Within r2SCAN+rVV10, Ba8NiPd2 (C2/m) is found to have a net magnetic moment of 0.04 μB per atom.

Cs5PaF9 (Cmc21) was studied in DFT (r2SCAN), where its net magnetic moment equals 0.07 μB per atom.

Rb3Ce3CrSe8 (R-3m) was studied in r2SCAN+rVV10, where its net magnetic moment equals 0.33 μB per atom.

MoBr4 (Cmc21) was studied in r2SCAN+U+rVV10, where its net magnetic moment equals 0.40 μB per atom.

CdZnSiSe4 (P222) was studied in r2SCANh, where its net magnetic moment equals 0.00 μB per atom.

Ti6GaSn2 (P-62m) was studied in DFT (r2SCAN), where its net magnetic moment equals 0.00 μB per atom.

Within DFT (r2SCAN), Ni3Sn (Pm-3m) (lattice parameters set to Ni3Fe values) is found to have a net magnetic moment of 0.00 μB per atom.

ZrV3Ru4 (P4/mmm) was studied in optB88-vdW, where its net magnetic moment equals 0.25 μB per atom.

Within DFT (r2SCAN), Li3U2PuS6 (C2/m) is found to have a net magnetic moment of 0.92 μB per atom.

A (10-11) film of RhPt (about 9 Å thick ({533} on the underlying cubic axes), with Ni for the outermost Pt) was studied in DFT (r2SCAN), where its net magnetic moment equals 0.54 μB per atom.

Sr3V2H2O5 (Immm) was studied in DFT (r2SCAN), where its net magnetic moment equals 0.00 μB per atom.

InZr4Te8 (R-3m) was studied in DFT (r2SCAN), where its net magnetic moment equals 0.00 μB per atom.

CsTiSe2 (C2/c) was studied in r2SCAN+rVV10, where its net magnetic moment equals 0.00 μB per atom.

Within DFT (PBEsol), a (100)-oriented surface of YbMn2Ge2 (I4/mmm) (5.8 Å thin film) is found to have a net magnetic moment of 1.00 μB per atom.

Within hybrid DFT (HSE06), MgMn2Zn4O7 (R3m) (on the lattice of MgCd2Zn4O7) is found to have a net magnetic moment of 0.71 μB per atom.

Within SCAN+rVV10, TaVTi2Se8 (P-1) is found to have a net magnetic moment of 0.17 μB per atom.

AgCrF4 (Cmmm) was studied in r2SCAN+U, where its net magnetic moment equals 0.50 μB per atom.

A (110)-oriented surface of VAgAl2 (P4/mmm) (5.8 Å thin film) was studied in r2SCAN+D3(BJ)-ATM (remark: doubtful), where its net magnetic moment equals 0.20 μB per atom.

K5Cd3F12 (P-62m) was studied in DFT (r2SCAN), where its net magnetic moment equals 0.05 μB per atom.

Within rev-vdW-DF2+SOC, CrSI (Pmmn) is found to have a net magnetic moment of 1.00 μB per atom.

Within DFT (r2SCAN), ScTi3In3 (P63/m) is found to have a net magnetic moment of 0.07 μB per atom.

Na3Cr3VSe8 (R-3m) was studied in DFT (r2SCAN), where its net magnetic moment equals 0.67 μB per atom.

Within DFT (r2SCAN), Pr2SiO4Te (Pbcm) (remark: 4f moments left out) is found to have a net magnetic moment of 0.00 μB per atom.

Within r2SCAN+rVV10, CrTe2 (Cmce) is found to have a net magnetic moment of 0.85 μB per atom. As measured, CrTe2 (P-3m1) has a saturation moment per atom of 0.5667 μB.

SrZrSb (P4/nmm) was studied in r2SCAN+rVV10 (remark: the magnetic order is undecided), where its net magnetic moment equals 0.00 μB per atom.

Within DFT (r2SCAN), Hf2Ni9Al (P4/mmm) is found to have a net magnetic moment of 0.04 μB per atom.

TiFeIrGe (F-43m) was studied in DFT (r2SCAN), where its net magnetic moment equals 0.00 μB per atom.

ScSn2 (I41/amd) was studied in DFT (r2SCAN), where its net magnetic moment equals 0.00 μB per atom.

InTiSe2 (R-3m) was studied in DFT (r2SCAN), where its net magnetic moment equals 0.05 μB per atom.

Within DFT (r2SCAN), Pd2Pt9Au (P4/mmm) is found to have a net magnetic moment of 0.11 μB per atom.

La2AuGe (P21/m) was studied in DFT (r2SCAN), where its net magnetic moment equals 0.14 μB per atom.

Within DFT (r2SCAN), Pd13Al2 (C2/m) is found to have a net magnetic moment of 0.00 μB per atom.